First-principles data

Task: estimate the r2SCAN result for CuNiO2 (Pmmm) (-0.5% strain applied along the [010] axis).
Answer: volume 10 Å^3/atom

Q: What does PET-OMat-S (machine-learned potential) give for In6GaAs6Sb (R3m)?
A: The volume is 30 Å^3/atom.

Task: estimate the MACE-MPA-0 (machine-learned potential) result for NbCu3 (Fm-3m).
Answer: volume 14 Å^3/atom

Task: estimate the LDA result for ZrNb4 (R-3m).
Answer: volume 18 Å^3/atom

Task: estimate the PET-OMat-S (machine-learned potential) result for diiron nitride (P-31m).
Answer: volume 9 Å^3/atom
Measurements on it find a volume of 9.75 Å³/atom (diffraction).

Task: estimate the r2SCAN result for Cs3AgBr4 (Pm-3m).
Answer: volume 43 Å^3/atom

Task: estimate the r2SCAN result for Ag2AuSn5P6 (P-3m1).
Answer: volume 22 Å^3/atom

Q: What does r2SCAN give for Fe6RhIr3 (P2_1/m)?
A: The volume is 13 Å^3/atom.

Task: estimate the r²SCAN+U result for iron(III) phosphate (Pc).
Answer: volume 16 Å^3/atom
When FePO4 (P3121) is measured, the volume is 13.94 Å³/atom (diffraction).

Task: estimate the PBEsol result for Mo2Co (I4/mcm) (-0.75% uniaxial strain along [110]).
Answer: volume 14 Å^3/atom

Task: estimate the r2SCAN result for Sc3AuGe3 (C2/m).
Answer: volume 19 Å^3/atom

Task: estimate the r²SCAN+rVV10 result for Ba2HfZrS6 (Fm-3m).
Answer: volume 25 Å^3/atom